## LaMg₃Sb₃ (lanthanum magnesium antimonide) (space group R3̄)
HSE results
computed E_g^dir: 1.75 eV

## Cs₂Ni₃S₄ (cesium nickel sulfide) (space group P6₃/mmc)
r2SCAN+rVV10 results
ΔE_f: -0.91 eV atom⁻¹

## CsSrBrCl2 (space group Cmcm)
r2SCAN+rVV10 results
density ρ: 3.58 g/cc
energy relative to the most stable decomposition products: 41 meV/atom
cohesive energy (E_coh): 3.91 eV atom⁻¹

## trigonal barium disilicide
PET-OMat-S (machine-learned potential) results
V/N: 25.7 Å³/atom
measured: volume 25.20 Å³/atom (diffraction)

## Be(N₃)Cl (space group P6̄)
r2SCAN+rVV10 results
V/N: 15.6 Å³/atom

## hexagonal close-packed rhenium, under 4 GPa pressure
GGA-PBE results
minimum optical phonon frequency ω_min at the Γ point (imaginary modes negative): 95.82 cm⁻¹

## RhSb (rhodium antimonide) (space group P6₃/mmc)
r²SCAN results
ΔE_f: -0.52 eV atom⁻¹

## SrAgSF (space group P4/nmm)
r²SCAN results
density ρ: 5.43 g/cc
energy relative to the most stable decomposition products: -16 meV/atom
cohesive energy (E_coh): 4.39 eV atom⁻¹

## 3R-MoS2 (space group R3m), sheet, 4 layers
PBE+D3(BJ) results
cleavage energy E_cl: 0.55 J/m²

## Hg₂SCN (space group C2/m)
optB88-vdW results
density ρ: 6.63 g/cc

## tungsten disulfide (space group P6₃/mmc), sheet, 2-layer stack
rev-vdW-DF2 results
cleavage energy E_cl: 0.40 J/m²

## LuAuGe (space group P63mc)
GGA-PBEsol results
lattice parameter along the a axis: 4.382 Å
cell length c: 7.020 Å
density ρ: 12.65 g/cc
average nearest-neighbor distance: 2.707 Å
measured: a = 4.378, c = 7.114 Å (X-ray diffraction)

## LiTi2Tc (space group P4/mmm)
r²SCAN results
ΔE_f: -0.10 eV atom⁻¹

## AgAuSe (silver gold selenide) (space group Cmcm)
HSE results
V/N: 24.9 Å³/atom

## intermetallic Zr₃Tl (space group Pm3̄m)
r²SCAN results
rms electron velocity at the Fermi level: 4.51 10⁵ m/s

## LiMnTe₂ (lithium manganese telluride) (space group Cm)
r²SCAN results
site magnetic moment (max.): 4.25 μ_B
magnetisation μ_0M: 0.00 T
magnitude of the spin polarization at the Fermi level: 0.0 %
energy by which FM order is favored over the best competing order: -42 meV per magnetic atom

## InAlO3 (space group R32)
GGA-PBE results
ε(0): 13.9

## zinc hydride (space group I4̄2d)
r²SCAN results
V/N: 12.0 Å³/atom

## CaAl2C2 (space group P-3m1)
an independent-particle absorption spectrum (r2SCAN, shifted to HSE06's gap) results
ion-clamped dielectric constant within the independent-particle approximation (IPA): 7.39
Δn(ω→0) in the IPA: 0.159
long-wavelength refractive index (IPA): 2.72
spread in the absorption edge across light polarizations: 0.03 eV
computed absorption onset relative to the band gap: 1.18 eV

## intermetallic Zr₂RuRh (space group Fm3̄m)
r²SCAN results
density ρ: 9.18 g/cc
cohesive energy (E_coh): 6.52 eV atom⁻¹
D(E_F): 0.789 per eV per atom

## RbLiY₂O₄ (rubidium lithium yttrium oxide) (space group R3m)
r²SCAN results
total magnetic moment per atom: 0.00 μB/atom

## Ti₂O(PO₄)₂ (space group I4/m)
r²SCAN results
ΔE_f: -2.82 eV atom⁻¹

## CuPt-ordered InGaP2 (space group R3m)
HSE results
computed VBM–CBM gap: 1.54 eV
measured: band gap 1.85 eV (CuPt-ordered, 298 K, ordered alloy, smallest gap observed)

## SrCuP (strontium copper phosphide) (space group P6₃/mmc), cell parameters taken from CaCuP
GGA-PBEsol results
remark: doubtful
DOS near E_F (about ±0.2 eV): 0.066 states/eV per atom

## thallium hexafluorosilicate (space group Fm3̄m)
GGA-PBE results
harmonic average of the effective mass of holes over crystal directions: 1.202 m_0

## CsPbClF2 (space group P4mm)
GGA-PBEsol results
V/N: 27.1 Å³/atom

## potassium thioantimonate (space group I4̄3m)
r2SCAN, of the electrons alone, at long wavelengths results
refraction index: 1.920
double refraction: 0.000

## CuCrF₆ (copper chromium fluoride) (space group R3̄)
r2SCANh results
site magnetic moment (max.): 2.28 μ_B
magnetisation μ_0M: 0.13 T

## double perovskite Ba2MgWO6 (space group Fm-3m), at 5 GPa
GGA-PBEsol results
remark: without LO-TO splitting
highest optical phonon frequency at Γ: 833 cm⁻¹
measured: Ba2MgWO6 (Fm-3m) at ambient pressure: highest zone-centre phonon 813 cm⁻¹ (powder, Raman)

## Na3Hg (space group Fm-3m)
GGA-PBE results
computed VBM–CBM gap: 0.00 eV

## intermetallic Ag₆ZnGa (space group Fm3̄m)
r²SCAN results
total magnetic moment per atom: 0.00 μB/atom

## K₂PtP₂ (potassium platinum phosphide) (space group Cmcm)
r2SCAN+rVV10 results
density ρ: 4.17 g/cc
cohesive energy (E_coh): 3.40 eV atom⁻¹
D(E_F): 0.384 per eV per atom